Calculations on TaZrC2 (I41/amd, No. 141) with PW91 yield an electronic density of states near the Fermi level (within about 0.2 eV) of 0.273 states/eV per atom.
Calculations on PbSb2O6-type SrSb2O6 (P-31m, No. 162) with r2SCAN+rVV10 yield an incompressibility of 106 GPa.
With DFT (PBE), we obtain for gamma-CuBr (F-43m, No. 216) (at p = 0.5 GPa) a mean atomic volume of 23.2 Å3/atom. Measurements on CuBr (F-43m) at ambient pressure find a volume of 23.09 Å³/atom (diffraction).
With DFT (PBEsol), we obtain for chalcopyrite-type NaPN2 (biaxially strained by +3% in the (001) plane) a mean atomic volume of 11.1 Å3/atom. Measurements on unstrained NaPN2 (I-42d) find a volume of 10.78 Å³/atom (diffraction).
With DFT (PBEsol), we obtain for Ba2CuO2I (R-3m, No. 166) (remark: doubtful) a directional harmonic mean hole mass ⟨1/mh*⟩⁻¹ of 4.670 m_e.
Calculations on Li3NbS4 (I-43m, No. 217) with HSEsol yield a theoretical Eg of 2.22 eV.
Calculations on a sheet of Bi5SbSeTe8 (Cm) (1 layer) with MACE-MPA-0+D3(BJ) (machine-learned potential) yield a cleavage energy of 0.47 J m⁻².
With r2SCAN+rVV10, we obtain for MgMnS2 (Pmma, No. 51) a theoretical Eg of 1.74 eV.
With r2SCAN+U, we obtain for Tl2InCrF6 (Fm-3m, No. 225) a mean atomic volume of 17.6 Å3/atom.
Calculations on NbCr2RuN2 (P4mm, No. 99) with r2SCAN meta-GGA (remark: doubtful) yield a total magnetic moment per atom of 0.23 Bohr magnetons per atom.
Calculations on TlCr(SeO4)2 (P-3, No. 147) with r2SCAN+rVV10 yield an elastic shear modulus of 26 GPa and a Young's modulus (Y) of 62 GPa.
Calculations on Rb2FeI3Br (P21, No. 4) with r2SCAN+U (remark: the magnetic order is undecided) yield a total magnetic moment per atom of 0.57 Bohr magnetons per atom.
With DFT (PBEsol), we obtain for ordered AlP0.5As0.5 (R-3m, No. 166) an elastic constant C13 of 70.97 GPa, an elastic constant C33 of 150.0 GPa, an elastic constant C44 of 57.97 GPa, a polarization-averaged intraband plasma energy of 5.461 eV, an ab-plane unscreened plasma frequency of 5.587 eV and a bare c-axis plasma frequency ωp,c of 5.198 eV.
With r2SCAN+rVV10, we obtain for ordered Cs0.75Rb0.25O (Pmm2, No. 25) a theoretical density of 4.64 g/cm3, a ΔE vs. competing phases of 7 meV atom⁻¹ and a cohesive energy of the solid of 3.03 eV/atom.
With r2SCAN+rVV10, we obtain for a nanosheet of LaBiO2I2 (P4mm, No. 99) (3-layer slab) a cleavage energy of 0.31 J m⁻².
With r2SCAN meta-GGA, we obtain for ThZrMn4 (Cmc21, No. 36) a formation energy from the elements of -0.05 eV/atom.
Calculations on K2CuP (Cmcm) (gap: own, wavelength: 589, thickness: 500) with r2SCAN+rVV10 yield a double refraction for 589 nm light of 1.424.
With DFT-LDA, we obtain for PbCdTe2 (R-3m, No. 166) (+1.5% biaxial strain parallel to (0001), zero out-of-plane strain) (remark: doubtful) an electronic density of states near the Fermi level (within about 0.2 eV) of 0.133 states/eV per atom.
Calculations on ThPdGa2 (Cmcm, No. 63) with r2SCAN meta-GGA yield a total magnetic moment per atom of 0.00 Bohr magnetons per atom.
With r2SCAN meta-GGA, we obtain for SbSI (Pnma) a total magnetic moment per atom of 0.00 Bohr magnetons per atom.
Calculations on a neutral Hf interstitial in HfTiS4 (P-3m1) (24-atom cell, from the pure elements) with SevenNet-0+D3(BJ) (machine-learned potential) yield a formation enthalpy of -3.30 eV.
Calculations on ordered In0.5Al0.5P0.5As0.5 (P3m1, No. 156) with DFT (PBEsol) yield a lowest optical phonon frequency at Γ (imaginary shown as negative) of 57.70 cm^-1, an average lattice thermal conductivity at 300 K of 30.43 W m⁻¹ K⁻¹, a 300 K lattice thermal conductivity (LTC) transverse to the c axis of 32.13 W m⁻¹ K⁻¹, a lattice thermal conductivity parallel to c (300 K) of 27.01 W m⁻¹ K⁻¹ and an average lattice thermal conductivity of the isotopically pure crystal at 300 K of 30.50 W m⁻¹ K⁻¹.
Calculations on beta-SrAl2O4 (P6322, No. 182) with DFT (PBE) yield a mean atomic volume of 14.4 Å3/atom. Experimentally, SrAl2O4 (P21) has a volume of 13.71 Å³/atom (diffraction).
Calculations on BaW2TeO9 (P21, No. 4) with HSE06 hybrid DFT yield a theoretical Eg of 4.62 eV.
With PET-MAD-S 1.6 (machine-learned potential), we obtain for Cu3Ir (Pm-3m) a formation energy from the elements of 0.07 eV/atom.
Calculations on CaPd2Si2 (I4/mmm, No. 139) with r2SCAN meta-GGA yield an electronic density of states near the Fermi level (within about 0.2 eV) of 0.499 states/eV per atom.
Calculations on U3Zr2Ir15 (P4/mmm) with r2SCAN meta-GGA yield a theoretical density of 19.67 g/cm3, a cohesive energy of the solid of 7.48 eV/atom and a density of states at the Fermi energy of 0.50 per eV per atom.
With r2SCAN meta-GGA, we obtain for MoTiN2 (P-6m2, No. 187) (lattice parameters set to HfTiN2 values) a ρλ perpendicular to the c-axis of 9.842 10⁻¹⁶ Ω m² and a c-axis resistivity scaling figure of merit (ρ0λ) of 8.962 10⁻¹⁶ Ω m².
Calculations on CsRuF3 (Pm-3m, No. 221) with HSE06 hybrid DFT yield a theoretical Eg of 2.21 eV.
With r2SCAN+rVV10, we obtain for Na2BeF4 (R3) a theoretical density of 1.82 g/cm3, a ΔE vs. competing phases of 126 meV atom⁻¹ and a cohesive energy of the solid of 4.53 eV/atom. Experiment gives Na2BeF4 (Pnma) a density of 2.47 g/cm³.
Calculations on InCl3 (C2/m, No. 12) with DFT (PBE) yield a mean atomic volume of 32.2 Å3/atom.
With DFT (PBEsol), we obtain for rock-salt ZrC (+3% biaxial strain parallel to (001), zero out-of-plane strain) an average nearest-neighbour interatomic distance of 2.334 Å, a minimum first-shell coordination distance d_min of C of 2.334 Å and a longest C bond length in the first coordination shell of 2.405 Å.